| crystal | space group | case | theory | remark | result | experiment |
|---|---|---|---|---|---|---|
| Ga2Ge2S5 | Pna21 | start: r²SCAN | GW (G0W0 from r²SCAN) | - | calculated bandgap energy 3.09 eV | - |
| ordered Ta1.5Nb1.5Rh | R32 | - | r²SCAN | - | n(Ta 5d) per atom summed over filled states 3.9; tantalum 5d band centre (filled states only, Fermi level at zero) -2.38 eV; n(Nb 4d) per atom summed over filled states 4.2; niobium 4d band centre (filled states only, Fermi level at zero) -2.35 eV; n(Rh 4d) per atom summed over filled states 8.1; rhodium 4d band centre (filled states only, Fermi level at zero) -3.33 eV | - |
| Ti2IrPdCu2In2 | P-4m2 | - | r²SCAN | - | shortest Ti–Cu bond length 2.67 Å; shortest Ti–Ir bond length 2.67 Å; shortest Cu–In bond length 2.70 Å; shortest Pd–In bond length 2.70 Å | - |
| Ca2Ag5Zn12 | R-3m | - | r²SCAN | - | ħω_p (intraband, unscreened) 4.80 eV; lowest principal unscreened plasma frequency 4.61 eV; energy of the lowest plasmon mode 10.08 eV; localized surface plasmon resonance quality factor −ε_1/ε_2 at 633 nm 1.4; fraction of incident sunlight absorbed by an opaque specimen 22 %; fraction of daylight transmitted by a 10-nm-thick film 28 % | - |
| NbS2Cl2 | C2/m | on the r2SCAN+rVV10 structure | mBJ | - | calculated bandgap energy 1.84 eV | band gap = 1.89 eV (single crystal, 298 K, indirect, optical absorption) |
| SrMg6In2 | P4/mmm | - | r²SCAN | metallic, and in good metals electrons carry most of the heat | B/G ratio 1.79; longitudinal speed of sound 4.51 km/s; shear wave velocity 2.55 km/s; average speed of sound 2.84 km/s; θ_Debye 286 K; amorphous limit of the lattice thermal conductivity 0.61 W m⁻¹ K⁻¹ | - |
| Sr4Au6AlGa | Fmm2 | - | HSE | - | formation energy per atom -0.65 eV/atom | - |
| Na2Ba2UO2S4 | P-1 | F on O's site | r²SCAN with HSE06 band edges | - | (+/0) charge transition level above the VBM 0.89 eV; (+/0) charge transition level below the CBM 1.66 eV | - |
| In3AsP2 | Cc | interstitial H, in the growth that favours it most | r²SCAN+rVV10 with HSE06 band edges | - | formation energy at the VBM for charge state +1 0.93 eV; formation energy at the VBM for charge state 0 2.00 eV; formation energy at the VBM for charge state -1 3.09 eV | - |
| Zr3Ga4 | Immm | -1% biaxial strain in the (001) plane | GGA-PBEsol | - | calculated bandgap energy 0.00 eV | - |
| CaY3Ir8 | R3m | - | r²SCAN | - | second-order elastic constant C11 324 GPa; second-order elastic constant C12 151 GPa; second-order elastic constant C13 140 GPa; second-order elastic constant C33 335 GPa; second-order elastic constant C44 76.3 GPa; second-order elastic constant C14 -14.4 GPa | - |
| 4H-SnSe2 | - | - | HSE06+D3 | - | mean atomic volume 26.8 A^3/atom | SnSe2 (P-3m1): volume = 25.74 Å³/atom (diffraction) |